DFT results

| Crystal | Symmetry | Case | Method | Remark | Result | expt. |
|---|---|---|---|---|---|---|
| AsMnNaO4 | I-4 | - | hybrid DFT (HSE06) | - | V/N 16 A^3/atom | AsMnNaO4 (Pnma): volume = 12.76 Å³/atom (diffraction) |
| Cu2MoS4 | P-42m | - | r²SCAN+rVV10 | without LO-TO splitting | top zone-centre optical mode 458 1/cm | - |
| Al4Pd2Sc5 | Pbam | - | DFT (r2SCAN) | - | V/N 19 A^3/atom | - |
| Eu2H4Li | I4/mmm | recoil-free γ-ray resonance absorption by europium-151 | DFT (r2SCAN) | - | Eu isomer shift relative to EuF3 -9.6 mm/s; Eu quadrupole coupling constant -2.02 mm/s; electric field gradient V_zz at Eu -1.61 ×10²¹ V/m²; η of the EFG at Eu 0.00 | - |
| InMoO4 | P21/c | - | hybrid DFT (HSE06) | - | maximum absolute local magnetic moment on Mo (atomic-sphere integration) 0.50 Bohr magnetons | - |
| Al2TaZr | Pnma | - | DFT (r2SCAN) | - | R at λ = 450 nm 47 %; R at λ = 550 nm 50 %; R at λ = 633 nm 51 %; R at λ = 650 nm 51 % | - |
| Br6Fr2Pd | Fm-3m | - | r²SCAN+rVV10 | - | energy spacing of the two uppermost valence bands 0.00 eV | - |
| Pt3Rb2S6U | Fmmm | - | DFT (r2SCAN) | - | per-atom electron population of the occupied Rb(4p) states 6.0; rubidium 4p band centre (filled states only, valence band top at zero) -11.41 eV; per-atom electron population of the occupied Pt(5d) states 8.6; platinum 5d band centre (filled states only, valence band top at zero) -3.29 eV; per-atom electron population of the occupied U(6d) states 2.5; per-atom electron population of the occupied U(5f) states 2.8 | - |
| NiCu2Al2 | R3m | Ga substituting for Al (next to 6 Al and 6 Cu), 1 in 14 | hybrid DFT (HSE06) | - | substitutional energy 0.1 eV | - |
| C28H24O4 | P-1 | - | r²SCAN+rVV10 | - | per-atom electron population of the occupied C(2p) states 2.8; carbon 2p band centre (filled states only, valence band top at zero) -5.35 eV; per-atom electron population of the occupied H(1s) states 0.7; hydrogen 1s band centre (filled states only, valence band top at zero) -5.96 eV; per-atom electron population of the occupied O(2p) states 4.4; oxygen 2p band centre (filled states only, valence band top at zero) -4.95 eV | - |
| Ba2Bi2Zn | Ibam | - | r²SCAN+rVV10 shifted to the HSE06 gap | - | theoretical optical absorption onset relative to E_g 0.39 eV; direct optical absorption onset E_onset at 10 μm⁻¹ 1.60 eV; direct contribution to the absorption coefficient at 589 nm 31 per μm; ideal solar cell efficiency for a 0.5 μm thick absorber with direct absorption only 12.8 % | - |
| beta1-AlCu3 | Fm-3m | uniaxial strain ε = -1% along [001] | DFT (r2SCAN) | - | theoretical bandgap 0.0 eV | - |
| amorphous Si75Zr25 oxynitride with 25% N | - | - | DFT (r2SCAN) | a learned potential made the glass | zero-frequency dielectric constant 7.61 | - |
| As3BaSn3 | R-3 | - | r²SCAN+rVV10 | - | density of states at the Fermi level with spin-orbit coupling 0.13 per eV per atom | - |
| NaBH4 | Pnma | - | DFT (r2SCAN) | - | electric field gradient V_zz at Na 0.174 ×10²¹ V/m²; η of the EFG at Na 0.30; unsigned quadrupole coupling constant (QCC) of Na 0.437 MHz; Na NQR frequency ν_NQR (highest line) 0.222 MHz; electric field gradient V_zz at B -0.055 ×10²¹ V/m²; η of the EFG at B 0.56 | - |
| Pd3TiZn | C2/c | - | DFT (r2SCAN) | - | C44 55.5 GPa; C55 49.0 GPa; C66 66.7 GPa; C15 23.9 GPa; C25 -37.3 GPa; C35 4.4 GPa | - |
| Ca6PtSb2 | P-62m | - | r²SCAN+rVV10 | - | spontaneous magnetization 0.032 T; DOS spin polarization at E_F -69 % | - |
| C15H11BrO | P-1 | - | hybrid DFT (HSE06) | - | theoretical direct band gap 2.99 eV; bandgap calculated with spin–orbit coupling (SOC) 2.99 eV | - |
| BaClO3V | Pnma | T = 300 K | DFT (r2SCAN) | - | phonon thermal conductivity (κ_ph) 2.4 W m⁻¹ K⁻¹; isotopically pure κ_ph 2.4 W m⁻¹ K⁻¹; phonon thermal conductivity κ_ph in grains of size 100 nm 2.1 W m⁻¹ K⁻¹; lattice contribution to the thermal diffusivity 1.2 mm²/s; isochoric heat capacity Cv 1.93 MJ/(m³ K); anharmonic linewidth/frequency (heat-capacity-weighted, %) 2.7 | - |
| Au10CaIn | Pmmm | - | DFT (r2SCAN) | - | electronic density of states at the Fermi level N(E_F) 0.33 per eV per atom | - |
| Al3Sr2 | Fdd2 | - | PET-OMAD-S (machine-learned potential) | - | V/N 27 A^3/atom | - |
| Al2Cu4ScV | I41/amd | - | DFT (r2SCAN) | - | E_f -0.3 eV per atom | - |
| Ba3Se4Zn | R-3c | - | evGW@r²SCAN | - | photon energy at which the absorption coefficient reaches 10 μm⁻¹ 3.926 eV; reflectance R at λ = 589 nm 15.23 %; n(589 nm) 2.280; Im(ñ) at 589 nm 0.000; n(193 nm) 2.794; Im(ñ) at 193 nm 1.429 | - |
| GePd3Pt | Pm | - | DFT (r2SCAN) | - | N(E) within ~0.4 eV of E_F 0.496 states/eV per atom; highest zone-center phonon frequency of the computed cell 258.2 1/cm; ΔH_mix relative to Pd4Ge (Cmmm) and Pt4Ge (Cmmm) -10.63 meV per atom | - |